Cadmium
Electron affinity: no stable anion

Tungsten
Electron affinity: 0.82 eV

Europium
Electron affinity: 0.12 eV

Selenium
Electron affinity: 2.02 eV

Lead
Electron affinity: 0.36 eV

Cobalt
Electron affinity: 0.66 eV